Compound & Symmetry & System & measured & Theory & Cell volume per atom [A^3/atom] \\
\hline
Cs$_7$NbO$_{24}$S$_6$ & R-3 & - & - & r2SCAN meta-GGA & 19.8 \\
Ca$_2$OSe & P4/nmm & - & - & MS1 & 21.3 \\
C$_4$H$_9$NO$_4$Se & Pc & external pressure of 2 GPa & - & HSE06+D3 & 8.9 \\
AlPo$_2$Tl & I4/mcm & - & - & GGA-PBEsol & 31.6 \\
Rb2V3O8 & P4bm & - & - & r2SCAN+U & 17.1 \\
Al$_2$HgS$_4$Se$_2$Sn & P-4 & - & - & r2SCAN+rVV10 & 24.5 \\
HfInTiZr & P4/nmm & - & - & r2SCAN meta-GGA & 20.9 \\
TiTeO4 & Pnna & - & - & r2SCANh & 13.2 \\
AsCs$_4$Li$_3$MgTe$_3$ & C2/m & - & - & HSE06+D3 & 31.2 \\
N$_2$SiTi$_3$ & P6$_3$/mmc & - & - & r2SCAN meta-GGA & 11.3 \\
AlCuY$_2$ & P4/mmm & - & - & r2SCAN meta-GGA & 22.2 \\
MgS & F-43m & - & MgS (Fm-3m): volume 17.61 Å³/atom (diffraction) & r2SCAN meta-GGA & 22.7 \\